β-tellurium trioxide, +0.8% biaxial strain in the (10-10) plane | rMS-RPBEl | volume 12.3 Å³ per atom [experiment: unstrained TeO3 (R-3c): volume 11.35 Å³/atom (diffraction)]
RhCeC2 (space group P43, tetragonal) | DFT-r2SCAN | log moment slope with log volume 0.95 | hydrostatic bulk modulus 140 GPa
CuGa3P2Se2 (space group P-4m2) | DFT-HSE06 | net moment 0.00 μB per atom
UHgI4 (space group C2/c, monoclinic) | r²SCAN+rVV10 | mean Bader charge (Hg) 0.01 e | mean Bader charge (U) 1.95 e | mean Bader charge (I) -0.49 e
R-3m RbNdS2(0001) on P63/mmc WSe2(0001) | r²SCAN+rVV10 | work of separation 0.192 J/m² | shortest distance across 3.46 Å | interface dipole -1.51 eV
BiInO3 (space group Pna21), N on O's site, site 4a at 0.05 0.61 0.46 | DFT-HSE06 | transition level above valence band (+1/0) 0.73 eV | transition level below conduction band (+1/0) 3.45 eV | transition level above valence band (0/-1) 1.01 eV | transition level below conduction band (0/-1) 3.17 eV
tin(110) (I41/amd)/arsenic triselenide (010) (P21/c) interface | r²SCAN+rVV10 | shortest distance across 2.92 Å | interface dipole -0.0148 eV
T-yttrium tantalate (space group I41/a, tetragonal) | DFT-r2SCAN | highest polar longitudinal frequency 813 cm-1
Mg2AuPt (space group R-3m, rhombohedral) | DFT-r2SCAN | density of states within about 0.4 eV of the Fermi level 0.365 states/eV per atom
InLaRb2Te4 (space group P2/m, monoclinic) | MS1 | energy of formation -1.07 eV per atom
ilmenite-type magnesium metatitanate, hole-type charge carriers | r²SCAN with spin–orbit coupling | Seebeck coefficient at 300 K (doping 1e+18 per cm³) 818 μV/K | Seebeck coefficient at 300 K (doping 1e+19 per cm³) 620 μV/K | Seebeck coefficient at 300 K (doping 1e+20 per cm³) 422 μV/K | Seebeck coefficient at 300 K (doping 1e+21 per cm³) 228 μV/K
NbAlBaO5 (space group C2/c, monoclinic), Ti_Nb | r²SCAN with HSE06 band edges (remark: further charges may be stable) | zero phonon line (electron capture at charge 0) 3.30 eV | relaxation energy (electron capture at charge 0) 1.23 eV | mean phonon energy (electron capture at charge 0) 61 meV | lower bound on the Huang Rhys factor (electron capture at charge 0) 20.1 | classical barrier to nonradiative capture (electron capture at charge 0) 0.88 eV | emission peak if radiative (electron capture at charge 0) 2.07 eV